Calculated properties

ordered In0.5Ga0.5N [R3m] was studied in GW (G0W0 from PBE), where its calculated direct gap E_g,dir equals 0.827 eV. In experiments on In0.5Ga0.5N (alloy, wurtzite, P63mc), the band gap is 1.75 eV (film, 295 K, optical absorption). Si7Ge [P-43m] was studied in Tersoff (force field), where its alloy formation energy referenced to the Fd-3m phases of germanium and silicon equals 3.062 meV atom⁻¹. Co1 La4 Li1 O8 [C2/m] was studied in r2SCAN+U, where its crystal density equals 6.90 g/cm^3. Within DFT (PBEsol), ScAlN2 [P4/nmm] (+1.6% biaxial strain in the (001) plane) is found to have a transverse acoustic velocity v_T in polycrystalline form of 6.234 km/s and a Debye temperature from elastic constants of 946.9 K. Within a learned potential, on a structure that the potential relaxed and DFT didn't, Al2 Zn2 Zr1 [I4/mmm] is found to have a volume after relaxation with a machine-learning interatomic potential instead of DFT of 16.67 Å3/atom, a MLFF formation energy E_form of the MLFF-optimised structure without DFT re-optimisation of -0.196 eV/atom and a ML-potential decomposition energy (negative if stable, structure relaxed by the potential and not by DFT) of 202 meV atom⁻¹. F4 K1 Sc1 [P2/c] was studied in r2SCAN meta-GGA, where its V/N equals 16.8 Å3/atom. Experiment gives F4 K1 Sc1 (C2/m) a volume of 16.71 Å³/atom (293 K, diffraction). Within PBE0, PbFCl-type LaOCl is found to have a bandgap calculated with the PBE0 hybrid functional of 6.44 eV. Au1 Li1 [P6_3/mmc] was studied in DFT (PBEsol), where its V/N equals 18.1 Å3/atom. Within PET-OMat-S (machine-learned potential), Hf2 N2 Ta1 W1 [P4mm] is found to have a ΔE_f of -0.48 eV/atom. Within r2SCAN+D4, Cl2 H2 Si1 [Cmc2_1] is found to have a crystal density of 1.51 g/cm^3 and an energy above the convex hull of competing phases of 8 meV atom⁻¹. Within r2SCAN meta-GGA, Ruddlesden–Popper Li2SrNb2O7 [I4/mmm] is found to have a crystal density of 4.70 g/cm^3, an energy above the convex hull of competing phases of 11 meV atom⁻¹ and a cohesive energy E_c of 6.06 eV/atom. Within GW (G0W0 from PBEsol), Hf1 Pt1 Si1 [F-43m] is found to have a calculated direct gap E_g,dir of 2.654 eV.